NbOS, freestanding sheet
functional: optB86b-vdW
density of states within about 0.2 eV of the Fermi level: 1.202 states/eV per atom

Sn₃S₂ in P2₁/m, freestanding sheet, 1 layer
functional: rev-vdW-DF2
remark: doubtful: the k-mesh, or the interpolation on it, may be too coarse
density of states within about 0.2 eV of the Fermi level: 0.234 states/eV per atom

ZrWN in P3m1
functional: WC
density of states within about 0.2 eV of the Fermi level: 0.318 states/eV per atom
mean Fermi velocity: 6.232 10⁵ m/s

ZrRuPtSi₂ in I4̄m2
functional: WC
density of states within about 0.2 eV of the Fermi level: 0.382 states/eV per atom

Zr2TiC3 in P-3m1
functional: LDA (VWN)
density of states within about 0.2 eV of the Fermi level: 0.154 states/eV per atom

LiPt in P6̄m2
functional: BLYP
remark: doubtful
density of states within about 0.2 eV of the Fermi level: 0.333 states/eV per atom

Nb₂RuAg in P4/mmm, on the lattice of Nb2RuCu
functional: r2SCAN meta-GGA
density of states within about 0.2 eV of the Fermi level: 0.757 states/eV per atom
mean Fermi velocity: 3.146 10⁵ m/s

PtCd in P4/mmm
functional: MS2
density of states within about 0.2 eV of the Fermi level: 0.273 states/eV per atom
mean Fermi velocity: 10.51 10⁵ m/s

Cu3OI in Pm-3m
functional: WC
density of states within about 0.2 eV of the Fermi level: 0.317 states/eV per atom

AuGa₂ in Fm3̄m
functional: r2SCAN meta-GGA
density of states within about 0.2 eV of the Fermi level: 0.292 states/eV per atom
mean Fermi velocity: 11.58 10⁵ m/s

ordered Ta₀.₅Nb₀.₅P in P6̄m2, +0.75% biaxial strain in the (0001) plane
functional: DFT (PBEsol)
remark: doubtful
density of states within about 0.2 eV of the Fermi level: 0.181 states/eV per atom

face-centered cubic platinum
functional: r2SCAN meta-GGA
density of states within about 0.2 eV of the Fermi level: 1.737 states/eV per atom
mean Fermi velocity: 4.388 10⁵ m/s
shear modulus (Hill average): 50.89 GPa
Young's modulus (Hill average): 143.8 GPa
elastic constant C11: 331.6 GPa
elastic constant C12: 243.7 GPa
experiment: shear modulus = 60.8 GPa (293 K), Young's modulus = 170 GPa (fcc, 293 K), C11 = 347 GPa (fcc), C12 = 250.7 GPa (single crystal, 300 K)

CoPtNiSi6 in P3m1
functional: revTPSS
density of states within about 0.2 eV of the Fermi level: 0.183 states/eV per atom

gamma-magnesium silver antimonide, at 1.5 GPa
functional: DFT (PBEsol)
density of states within about 0.2 eV of the Fermi level: 0.158 states/eV per atom
mean Fermi velocity: 7.224 10⁵ m/s
shear modulus (Hill average): 23.64 GPa
Young's modulus (Hill average): 64.13 GPa
elastic constant C11: 90.85 GPa
elastic constant C12: 66.30 GPa
experiment: MgAgSb (I-4c2): Young's modulus = 55 GPa (polycrystal, nanostructure, indentation)

VW3Si8 in Immm, (010) surface, 11.8 Å film
functional: rev-vdW-DF2
density of states within about 0.2 eV of the Fermi level: 0.569 states/eV per atom

hcp yttrium
functional: r2SCAN meta-GGA
density of states within about 0.2 eV of the Fermi level: 1.867 states/eV per atom
mean Fermi velocity: 2.845 10⁵ m/s

TiB2 in P6/mmm, on the lattice of ZrB2
functional: PBEsol+SOC
density of states within about 0.2 eV of the Fermi level: 0.157 states/eV per atom
mean Fermi velocity: 4.187 10⁵ m/s

NiPS₃ (nickel hexathiohypodiphosphate) in C2/m, +1% uniaxial strain along [100]
functional: PBE+D3(BJ)
remark: not the ground state
density of states within about 0.2 eV of the Fermi level: 0.288 states/eV per atom
spin polarisation near the Fermi level: -1.88 %
largest spin moment on one atom: 1.189 μB
energy relative to the unstrained cell: 0.663 meV/atom
uniaxial stress, positive in tension: 1.297 GPa
experiment: unstrained NiPS3 (monoclinic layered honeycomb, C2/m): ordered moment = 1.05 μB (for Ni, quoted from earlier experiment)

TiWPtCu in P4mm
functional: DFT (PBE)
density of states within about 0.2 eV of the Fermi level: 1.019 states/eV per atom
mean Fermi velocity: 2.124 10⁵ m/s

Si₂CGe in P3m1
functional: DFT (PBE)
density of states within about 0.2 eV of the Fermi level: 0.179 states/eV per atom

ZrTiW₂N₄ in I4̄m2
functional: DFT (PBE)
density of states within about 0.2 eV of the Fermi level: 0.549 states/eV per atom

rutile iridium(IV) oxide
functional: WC
density of states within about 0.2 eV of the Fermi level: 0.477 states/eV per atom

CsCl-type ruthenium monoaluminide, +0.8% uniaxial strain along [110]
functional: r2SCAN meta-GGA
density of states within about 0.2 eV of the Fermi level: 0.750 states/eV per atom
mean Fermi velocity: 5.825 10⁵ m/s
Drude plasma energy (mean over directions): 8.001 eV
resistivity times mean free path, ρλ (mean over directions): 5.579 10⁻¹⁶ Ω m²
energy relative to the unstrained cell: 0.823 meV/atom
uniaxial stress, positive in tension: 2.471 GPa

HfOs in Pm3̄m
functional: r2SCAN meta-GGA
density of states within about 0.2 eV of the Fermi level: 0.145 states/eV per atom
Drude plasma energy (mean over directions): 4.004 eV
resistivity times mean free path, ρλ (mean over directions): 27.80 10⁻¹⁶ Ω m²

YCu in Pm3̄m
functional: r2SCAN meta-GGA
density of states within about 0.2 eV of the Fermi level: 0.541 states/eV per atom
mean Fermi velocity: 6.390 10⁵ m/s
Drude plasma energy (mean over directions): 5.346 eV
resistivity times mean free path, ρλ (mean over directions): 11.33 10⁻¹⁶ Ω m²

bcc columbium
functional: DFT-LDA
density of states within about 0.2 eV of the Fermi level: 1.461 states/eV per atom
mean Fermi velocity: 5.775 10⁵ m/s
shear modulus (Hill average): 18.85 GPa
Young's modulus (Hill average): 54.74 GPa
elastic constant C11: 265.9 GPa
elastic constant C12: 152.8 GPa
experiment: shear modulus = 37.2 GPa (293 K), Young's modulus = 104.9 GPa (bcc), C11 = 246.5 GPa (bcc, single crystal, 300 K), C12 = 134 GPa

fcc elemental lithium, +3.6% biaxial strain in the (110) plane, other dimensions held
functional: r2SCAN meta-GGA
density of states within about 0.2 eV of the Fermi level: 0.462 states/eV per atom
mean Fermi velocity: 8.881 10⁵ m/s
Drude plasma energy (mean over directions): 6.727 eV
resistivity times mean free path, ρλ (mean over directions): 10.17 10⁻¹⁶ Ω m²
energy relative to the unstrained cell: 4.701 meV/atom
mean in-plane stress, positive in tension: 0.935 GPa
experiment: unstrained Li (Im-3m): plasma energy = 6.4 eV (Drude fit to optical data)

NbRu₂Al in P4/mmm
functional: DFT (PBEsol)
density of states within about 0.2 eV of the Fermi level: 0.312 states/eV per atom
mean Fermi velocity: 4.402 10⁵ m/s
shear modulus (Hill average): 119.3 GPa
Young's modulus (Hill average): 307.1 GPa
elastic constant C11: 398.3 GPa
elastic constant C12: 161.0 GPa

TaN (tantalum(III) nitride), (112̄0)-cut slab, about 7 Å thick
functional: DFT (PBE)
density of states within about 0.2 eV of the Fermi level: 0.518 states/eV per atom

Ti₂NbCN₂ in I4mm
functional: r2SCAN+SOC
density of states within about 0.2 eV of the Fermi level: 0.315 states/eV per atom

NiAs-type nickel monotelluride
functional: RPBE
density of states within about 0.2 eV of the Fermi level: 0.669 states/eV per atom

L12 MgAg₃
functional: SCAN
density of states within about 0.2 eV of the Fermi level: 0.283 states/eV per atom
mean Fermi velocity: 12.64 10⁵ m/s